At the r2SCAN+rVV10 level, orthorhombic La₃GeSb in Cmcm shows an energy above hull of 80 meV/atom, a cohesive energy of 4.93 eV/atom, a states at Fermi level of 0.70 per eV per atom, an unenhanced Sommerfeld coefficient of 8.30 mJ/(mol K²), a density of 6.29 g/cm³ and a formation energy with spin-orbit coupling of -1.026 eV/atom. According to r2SCAN, hexagonal InAuS₂ in P6₃/mmc has a vibrational entropy (50 K) of 27.2 J/(mol K), a vibrational entropy (100 K) of 59.6 J/(mol K), a vibrational entropy (200 K) of 109.6 J/(mol K), a vibrational entropy (298 K) of 144.4 J/(mol K), a vibrational entropy (600 K) of 210.8 J/(mol K) and a vibrational entropy (1000 K) of 261.2 J/(mol K). According to r2SCAN+rVV10, Zr₀.₈₂La₀.₁₈O₀.₉₁₆N₀.₆₆₃ glass (remark: a learned potential made the glass) has a vibrational entropy at 300 K of 2.44 k_B per atom and a zero-point energy of 64.8 meV/atom. At the r2SCAN level, La4RuSn in C2/c shows an energy above hull of 69 meV/atom, a cohesive energy of 4.71 eV/atom, a states at Fermi level of 0.78 per eV per atom, an unenhanced Sommerfeld coefficient of 10.98 mJ/(mol K²), a density of 6.77 g/cm³ and a formation energy with spin-orbit coupling of -0.498 eV/atom. According to PBEsol+DMFT, the (110) L21 Ni₂MgSb surface (6.5 Å thick film) has an electronic heat capacity coefficient γ of 11.980 mJ/(mol K²). At the r2SCAN level, orthorhombic Zn₆Cu₆Mg in Immm shows an energy above hull of 28 meV/atom, a cohesive energy of 2.71 eV/atom, a states at Fermi level of 0.27 per eV per atom, an unenhanced Sommerfeld coefficient of 8.3 mJ/(mol K²) and a density of 7.55 g/cm³. At the PBEsol+DMFT level, Ti3Si in Pm-3n shows an electronic heat capacity coefficient γ of 18.328 mJ/(mol K²). At the r2SCAN+U level, tetragonal NiGa₂O₄ (nickel gallate) in P4₁22 shows an isochoric heat capacity (50 K) of 11.2 J/(mol K), an isochoric heat capacity (100 K) of 43.4 J/(mol K), an isochoric heat capacity (200 K) of 99.4 J/(mol K), an isochoric heat capacity (298 K) of 130.2 J/(mol K), an isochoric heat capacity (600 K) of 161.0 J/(mol K) and an isochoric heat capacity (1000 K) of 169.4 J/(mol K). At the r2SCAN level, alpha-ThSi2-type americium disilicide (AmSi2) shows an energy above hull of 0.0 meV/atom, a cohesive energy of 4.44 eV/atom, a states at Fermi level of 0.27 per eV per atom, an unenhanced Sommerfeld coefficient of 1.95 mJ/(mol K²), a density of 8.52 g/cm³ and a formation energy with spin-orbit coupling of -0.597 eV/atom. At the PBEsol+DMFT level, orthorhombic VZrMo₂Se₈ in Pmm2 shows an electronic heat capacity coefficient γ of 21.04 mJ/(mol K²). At the r2SCAN level, cubic La (lanthanum) in Im-3m shows an energy above hull of 102 meV/atom, a cohesive energy of 3.83 eV/atom, a states at Fermi level of 1.46 per eV per atom, an unenhanced Sommerfeld coefficient of 3.45 mJ/(mol K²) and a density of 6.03 g/cm³. In the lab, it shows a density of 5.97 g/cm³ (bcc). In the lab, La (P63/mmc) shows a cohesive energy of 102 kcal/mol (heat of sublimation) and a Sommerfeld coefficient of 9.45 mJ/(mol K²). At the r2SCAN, harmonic, at constant volume level, orthorhombic HgCuTeI in Pna2₁ (element: Cu) shows a harmonic heat capacity at 298 K by r2SCAN of 97.6 J/(mol K). According to r2SCAN, Sc5CSe5 in C2/m has an energy above hull of 43 meV/atom, a cohesive energy of 5.38 eV/atom, a states at Fermi level of 0.26 per eV per atom, an unenhanced Sommerfeld coefficient of 6.6 mJ/(mol K²) and a density of 4.69 g/cm³. According to r2SCAN, harmonic, at constant volume, orthorhombic Ti₂ScN₃ in Immm has a harmonic heat capacity at 298 K by r2SCAN of 110.4 J/(mol K). At the r2SCAN level, cubic OsBa₂H₆ in Fm-3m shows a vibrational entropy (50 K) of 25.2 J/(mol K), a vibrational entropy (100 K) of 63.0 J/(mol K), a vibrational entropy (200 K) of 115.2 J/(mol K), a vibrational entropy (298 K) of 155.7 J/(mol K), a vibrational entropy (600 K) of 254.7 J/(mol K) and a vibrational entropy (1000 K) of 348.3 J/(mol K). At the r2SCAN level, rhombohedral Sn₂Co₃ in R-3m shows an energy above hull of 111 meV/atom, a cohesive energy of 4.03 eV/atom, a states at Fermi level of 0.45 per eV per atom, an unenhanced Sommerfeld coefficient of 5.35 mJ/(mol K²), a density of 8.73 g/cm³ and a formation energy with spin-orbit coupling of 0.112 eV/atom. As measured, Sn2Co3 (NiAs type, P63/mmc) has a formation enthalpy of -56.4 kJ/mol (298 K). At the r2SCAN+U level, Ba3Ni2NpO9 in P-3m1 shows an energy above hull of 74 meV/atom, a states at Fermi level of 0.27 per eV per atom, an unenhanced Sommerfeld coefficient of 9.6 mJ/(mol K²), a density of 7.45 g/cm³ and a formation energy with spin-orbit coupling of -2.543 eV/atom. According to PET-OMAD-S (machine-learned potential), monoclinic AlNbO4 in C2/m has a mean linear thermal expansion coefficient at 300 K of 3.641 10⁻⁶/K, a mean Grüneisen parameter at 300 K of 0.779, a heat capacity at constant pressure at 300 K of 106.86 J/(mol K) and an entropy at 298.15 K of 92.16 J/(mol K). When it is measured, the heat capacity is 98.88 J/(mol K) (polycrystal, 273 K, DSC). At the r2SCAN level, Ho3Ag3Ga8 in Immm shows an energy above hull of 0.0 meV/atom, a states at Fermi level of 0.20 per eV per atom, an unenhanced Sommerfeld coefficient of 6.4 mJ/(mol K²) and a density of 8.81 g/cm³. According to PBEsol+DMFT, tetragonal Ru₂DyP₂ in I4/mmm has an electronic heat capacity coefficient γ of 4.515 mJ/(mol K²). At the r2SCAN level, tetragonal GaInAu₂La in P4/nmm shows an energy above hull of 39 meV/atom, a cohesive energy of 3.89 eV/atom, a states at Fermi level of 0.56 per eV per atom, an unenhanced Sommerfeld coefficient of 6.60 mJ/(mol K²), a density of 10.54 g/cm³ and a formation energy with spin-orbit coupling of -0.712 eV/atom. At the r2SCAN level, cubic MnCrTa₂ in Fm-3m shows an energy above hull of 49 meV/atom, a cohesive energy of 5.68 eV/atom, a states at Fermi level of 0.58 per eV per atom, an unenhanced Sommerfeld coefficient of 5.48 mJ/(mol K²), a density of 13.49 g/cm³ and a formation energy with spin-orbit coupling of -0.031 eV/atom. According to r2SCAN, rhombohedral In₁₇Ba₂ in R-3m has an energy above hull of 70 meV/atom, a cohesive energy of 2.57 eV/atom, a states at Fermi level of 0.42 per eV per atom, an unenhanced Sommerfeld coefficient of 18.6 mJ/(mol K²) and a density of 6.80 g/cm³. According to PBEsol+DMFT, AgCu2InS4 in I-42m (on the lattice of AgCu2GaS4) has an electronic heat capacity coefficient γ of 15.888 mJ/(mol K²). At the r2SCAN level, sperrylite (platinum diarsenide) (PtAs2) shows a vibrational entropy (50 K) of 5.7 J/(mol K), a vibrational entropy (100 K) of 24.9 J/(mol K), a vibrational entropy (200 K) of 61.8 J/(mol K), a vibrational entropy (298 K) of 88.5 J/(mol K), a vibrational entropy (600 K) of 138.6 J/(mol K) and a vibrational entropy (1000 K) of 176.4 J/(mol K). According to r2SCAN, monoclinic FeV₁₁B₈ in P2/m has an energy above hull of 18 meV/atom, a cohesive energy of 6.04 eV/atom, a states at Fermi level of 0.36 per eV per atom, an unenhanced Sommerfeld coefficient of 16.8 mJ/(mol K²) and a density of 6.03 g/cm³. At the r2SCAN level, rhombohedral Os₃RhK₂O₁₂ in R-3m shows an energy above hull of 52 meV/atom, a cohesive energy of 4.90 eV/atom, a states at Fermi level of 0.36 per eV per atom, an unenhanced Sommerfeld coefficient of 15.1 mJ/(mol K²), a density of 6.12 g/cm³ and a formation energy with spin-orbit coupling of -1.264 eV/atom. According to r2SCAN, tetragonal Ag₄Mg₅Sc in P4/mmm has an energy above hull of 35 meV/atom, a cohesive energy of 2.57 eV/atom, a states at Fermi level of 0.46 per eV per atom, an unenhanced Sommerfeld coefficient of 10.8 mJ/(mol K²) and a density of 5.19 g/cm³. According to PBEsol+DMFT, cubic Pd₂P in Fm-3m (fixed Cu₂P cell) has an electronic heat capacity coefficient γ of 3.849 mJ/(mol K²). According to PBEsol+DMFT, rhombohedral RhV₃Hf₂ in R-3m has an electronic heat capacity coefficient γ of 9.912 mJ/(mol K²). At the r2SCAN+rVV10 level, amorphous Ta27Te73 oxide (remark: a learned potential made the glass) shows a vibrational entropy at 300 K of 2.74 k_B per atom and a zero-point energy of 64.7 meV/atom. At the r2SCAN+U level, Ag3CuPd3O8 in C2/m shows an energy above hull of 45 meV/atom, a states at Fermi level of 0.21 per eV per atom, an unenhanced Sommerfeld coefficient of 7.3 mJ/(mol K²) and a density of 6.74 g/cm³.